Simulation summary

Compound, Space group, System, Method, Result, expt.
SrMnO2, P3121, -, r2SCAN+rVV10, formation energy from the elements -2.48 eV per atom, -
L12 Cu3Au, -, -, DFT (PBE), electronic density of states near the Fermi level (within about 0.2 eV) 0.273 states/eV per atom; mean magnitude of the group velocity on the Fermi surface 8.583 10⁵ m/s, -
L12 Al3Sc, "Pm-3m, cubic", -, DFT (PBEsol), electron-phonon resistivity at 300 K 6.3 micro-ohm cm, -
TaLuRa2O6, "Fm-3m, cubic", -, r2SCAN meta-GGA, CBM effective mass 0.69 mₑ, -
CoNa2O3, "Fddd, orthorhombic", -, r2SCAN meta-GGA, average volume per atom 9.9 Å^3/atom, -
Fe6GeSi, "P4/mmm, tetragonal", ε_biax = +1% in the (001) plane, DFT (PBE), magnetization M 1.58 Bohr magnetons per atom, -
hcp Mg, "P63/mmc, hexagonal", ε_biax = +1.5% in the (0001) plane, r2SCAN meta-GGA, average volume per atom 23.1 Å^3/atom, unstrained Mg (P63/mmc): volume = 23.24 Å³/atom (diffraction)
Be3CuS4, "Pmm2, orthorhombic", -, r2SCAN+rVV10, D_calc 3.03 g cm⁻³; cohesive energy of the solid 4.46 eV per atom; electronic density of states at the Fermi level N(E_F) 0.303 per eV per atom, -